SrHfSiO5 [C2/c]
functional: DFT-r2SCAN
B/G ratio: 2.16
longitudinal sound velocity v_L: 5.87 km/s
shear-wave speed c_s: 3.14 km/s
average acoustic velocity: 3.51 km/s
characteristic Debye temperature Θ: 441 K
minimum lattice contribution to the thermal conductivity: 1.2 W/(m·K)

CsSbPo2 [P21/c], Sr on Cs's site, in the growth that favours it most
functional: r²SCAN+rVV10 with HSE06 band edges
energy of defect formation with the Fermi level at the gap centre: 0.62 eV

La3YPd12 [P4/mmm]
functional: DFT-r2SCAN
average interband dielectric loss factor ε″ over the 800–2500 nm band: 1.1

Mg4Cd3O7 [I4/mmm]
functional: OFR2
computed minimum direct energy gap: 1.156 eV

(NH4)2NaGaF6 [Fm-3m], holes
functional: r²SCAN + spin-orbit coupling
remark: The holes are so heavy that they may hop rather than move in bands, which the calculation assumes
maximum PF/τ at 300 K: 20 ×10¹⁰ W/(m K² s)
maximum PF/τ at 600 K: 20 ×10¹⁰ W/(m K² s)
maximum PF/τ at 900 K: 18 ×10¹⁰ W/(m K² s)

YNiB2 [Amm2], ε_[100] = +2.25%, uniaxial
functional: r²SCAN+rVV10
density of states N(E) averaged over approximately E_F ± 0.2 eV: 0.555 states/eV per atom
average band velocity magnitude at E_F: 2.841 10⁵ m/s
strain-induced change in total energy: 3.674 meV/atom
uniaxial stress (+ tensile, − compressive): 3.760 GPa

HfAsTe [Immm]
functional: r²SCAN+rVV10
computed band gap: 0.00 eV

MnIn2SnCl6 [R-3]
functional: r²SCAN+U+rVV10
in-plane (ab) hole effective mass: 1.3 m0
hole mass parallel to the c-axis: 1.9 m0

Sc2ZrRh3Ge3 [Amm2]
functional: DFT-r2SCAN
enthalpy of formation: -1.04 eV atom⁻¹

Y4MnGa12 [Im-3m]
functional: DFT-r2SCAN
enthalpy of formation: -0.57 eV atom⁻¹

Sr2Pd3P3 [Immm]
functional: DFT-r2SCAN
modulus of rigidity (G): 48.5 GPa
Young's modulus E: 125 GPa
ν: 0.29
ρ: 6.37 g/cc
bulk modulus −V(∂P/∂V): 98.3 GPa
A_U: 0.09

CdSnSbAs [I212121]
functional: r²SCAN + spin-orbit coupling
remark: The undoped crystal's own electrons and holes change the coefficient by 10 μV/K or more up to 10¹⁹ per cm³ at 300 K, up to 10¹⁹ at 600 K and up to 10²⁰ at 900 K, and the second set's often at heavier doping and lower temperature too. Those values, of which some even have their sign reversed, hang on the gap, and on giving electrons and holes the same relaxation time. r2SCAN usually makes a gap too narrow. HSE06 gives these bands a gap of 0.01 eV
intrinsic thermopower at 300 K: -61 uV/K
intrinsic thermopower at 600 K: -71 uV/K
intrinsic thermopower at 900 K: -81 uV/K

Be3Al2Si6O18 beryl
functional: DFT-r2SCAN
cell volume per atom: 11.7 Å^3/atom
expt.: volume 11.64 Å³/atom (diffraction)

Rb2MnBrCl5 [I4mm]
functional: r²SCAN+U+rVV10
avg. spin mag. moment per Mn (own + induced): 3 μ_B

Zr4GaN2 [Cmcm]
functional: DFT-r2SCAN
volume-normalised absorption cross-section of a small spherical particle in water over 400–700 nm: 16 μm²/μm³
volume-normalised absorption cross-section of a small spherical particle in water over 700–1350 nm: 5.8 μm²/μm³

α-Sb5O7I
functional: rev-vdW-DF2
computed band gap: 2.47 eV
expt.: optical gap 3.3 eV (2MC, single crystal, 298 K, optical absorption edge)

Ni5Rh6Cu [Immm]
functional: r²SCAN + spin-orbit coupling
magnetic anisotropy constant K: 3.32 MJ/m³
magnetocrystalline anisotropy energy: 0.28 meV per magnetic atom
magnetic anisotropy field H_K: 11 T
magnetic hardness parameter κ: 2.67
theoretical limit of the magnetic energy product (BH)_max: 116 kJ/m³
spin magnetization: 0.76 T

TiRh5P [P4/mmm]
functional: DFT-r2SCAN
electric field gradient V_zz at Ti: -1.20 ×10²¹ V/m²
Ti quadrupolar asymmetry parameter η_Q: 0.00
Ti quadrupolar coupling constant C_Q (absolute value): 7.19 MHz
highest zero-field quadrupole resonance frequency of the Ti nuclei: 1.54 MHz
electric field gradient V_zz at P: 1.94 ×10²¹ V/m²
P quadrupolar asymmetry parameter η_Q: 0.00

La8P4SeS2 [C2/m]
functional: HSEsol
computed band gap: 0.00 eV

CaRuAl4Si2 [P4/mmm]
functional: DFT-r2SCAN
reflectance dip wavelength: 440 nm
reflectance at the dip minimum: 46 %

LiBi3O4Br2 [Amm2]
functional: DFT-r2SCAN
hole mass along the b-axis: 1.1 m0
hole effective mass along a: 2.4 m0
hole mass parallel to the c-axis: 3.8 m0

Sr2AgAu4Sb3 [P-4m2]
functional: r²SCAN+rVV10
enthalpy of formation: -0.55 eV atom⁻¹

Ba2ScAlS5 [Cmc21]
functional: r²SCAN+rVV10 and r²SCAN
remark: signs depend on the cell's orientation
d15 coefficient: 1.4 pC/N
d24 coefficient: -0.4 pC/N
d31 coefficient: -1.4 pC/N
d32 coefficient: 8.9 pC/N
d33 coefficient: -6.1 pC/N

Fe2O(PO4) [C2/c]
functional: r²SCAN+U shifted to the HSE06 gap
computed onset–gap separation (E_onset − E_gap): 0.15 eV
optical absorption edge at 10 μm⁻¹ (direct transitions only): 0.99 eV
linear absorption coefficient (direct transitions, 589 nm): 1.9 per μm
ideal solar cell efficiency for a 0.5 μm thick absorber with direct absorption only: 22.7 %